DFT results

Li3BN2 (I41/amd); r²SCAN; bulk modulus B_0: 74 GPa
MgZnW2N4 (P-3m1); r²SCAN; Zn 3d PDOS per atom integrated over occupied states: 10; VBM-referenced center of mass of the occupied Zn 3d partial DOS: -7.79 eV; W 5d PDOS per atom integrated over occupied states: 4.1; VBM-referenced center of mass of the occupied W 5d partial DOS: -4.62 eV; N 2p PDOS per atom integrated over occupied states: 4.4; VBM-referenced center of mass of the occupied N 2p partial DOS: -5.25 eV
orthorhombic LiHfNO (Pmmn); SCAN (remark: doubtful: it includes the strain energy of another functional's geometry); E_f: -2.46 eV per atom
tetragonal CuNiSb (P4/nmm), keeping the RhNiSb lattice; PBEsol+DMFT; max. long-lived d moment (PM state): 0.107 μB; max. instantaneous d moment: 0.960 μB; mass enhancement m*/m: 1.301
cubic MnPuF6 (Fm-3m); r2SCAN+U; minimum Mn–F interatomic distance: 2.08 Å; minimum Pu–F interatomic distance: 2.17 Å
trigonal tellurium (P3121), +1% axial strain along [0001] at fixed cross-section; PBEsol+D3(BJ) (remark: doubtful: it relaxed to a cell whose proportions differ from the given one's by over 8%; without LO-TO splitting); highest optical phonon frequency at Γ: 123 1/cm [observed: unstrained Te (hexagonal (trigonal) tellurium, P3121): highest zone-centre phonon 141.1 cm⁻¹ (Raman)]
Mg3Hf2ZrNi6 (Immm); HISS; calculated electronic band gap: 0.00 eV
trigonal BiNb18Sb10Te31 (P3m1); r2SCAN+rVV10; magnetic moment: 0.00 μB/atom
CsYIn2I6 (R3); PBEsol; m_e*: 2.11 mₑ
LiVO2(TeO3) (P212121), Li on Te's site, in the growth that favours it most; r2SCAN with HSE06 band edges; charge-state +1 formation energy (E_F at the VB maximum): 2.22 eV; charge-state 0 formation energy (E_F at the VB maximum): 4.29 eV; charge-state -1 formation energy (E_F at the VB maximum): 5.55 eV; charge-state -3 formation energy (E_F at the VB maximum): 9.30 eV
monoclinic Cd5P2I4 (Pm); r2SCAN+rVV10; theoretical density: 5.03 g/cc; decomposition energy (negative if stable): 40 meV/atom; E_coh: 2.20 eV per atom
PbHg2ZnTe4 (R3m); HSE06; volume: 36.4 Å3/atom
Ruddlesden-Popper Sr3Cr2O7; r2SCAN+U; modulus of elasticity in shear: 81.5 GPa; elastic modulus (E): 207 GPa; Poisson's ratio (μ): 0.27; theoretical density: 5.41 g/cc; bulk modulus −V(∂P/∂V): 149 GPa; A_U: 0.14
tetragonal ordered Ta0.5Nb0.5Mo (P4/mmm); r²SCAN; Fermi-level DOS projected onto Ta 5d orbitals (per eV per Ta atom): 0.36; Fermi-level DOS projected onto Nb 4d orbitals (per eV per Nb atom): 0.35; Fermi-level DOS projected onto Mo 4d orbitals (per eV per Mo atom): 0.52
rhombohedral BaGeF6(11-20)/orthorhombic CaB2O4(101) stack; r2SCAN+rVV10; work of separation W_sep: 0.45 J/m²; shortest distance across the interface: 2.19 Å; potential step due to the interface dipole: -0.23 eV
I4/mmm ZrH2(101) on Cm ScAl3N4(010) [wurtzite (11-20)]; r2SCAN+rVV10 (remark: this method failed a lab check: work of separation); work of separation W_sep: 1.57 J/m²